DFT results

BiSb3Te6, (010) film, about 8 Å thick (on the ordered crystal's own axes) by HISS (remark: doubtful) => theoretical smallest direct gap 1.250 eV
BaHfSe3 (R-3c) by SCAN+rVV10 => theoretical smallest direct gap 1.039 eV
boron nitride (P-6m2), uniaxial [0001] strain of +1% by SCAN+rVV10 => theoretical smallest direct gap 5.047 eV; vs measured: BN (hexagonal (h-BN), P63/mmc): smallest direct gap = 6.45 eV (film, doped, 300 K, photocurrent excitation spectroscopy)
ordered Hf0.5Zr0.5S1.25Se0.75 (Pm), shear strain of +1.5% between the [100] and [010] directions by r²SCANh => theoretical smallest direct gap 1.381 eV
AuPS2 (Cm), +0.8% uniaxial strain along [001] by HSE06+D3 => theoretical smallest direct gap 1.254 eV, energy relative to the unstrained cell 0.367 meV/atom, uniaxial stress, positive in tension 0.447 GPa
SnZnSe2 (R3m), under 4 GPa pressure by HSE06+D3(BJ) => theoretical smallest direct gap 0.824 eV
GeRhTe3 (R-3), two-dimensional crystal, N = 3 layers by HSE06+D3 => theoretical smallest direct gap 1.316 eV
CaPtSe3 (P63/mmc) by HSE06 (remark: doubtful) => theoretical smallest direct gap 0.781 eV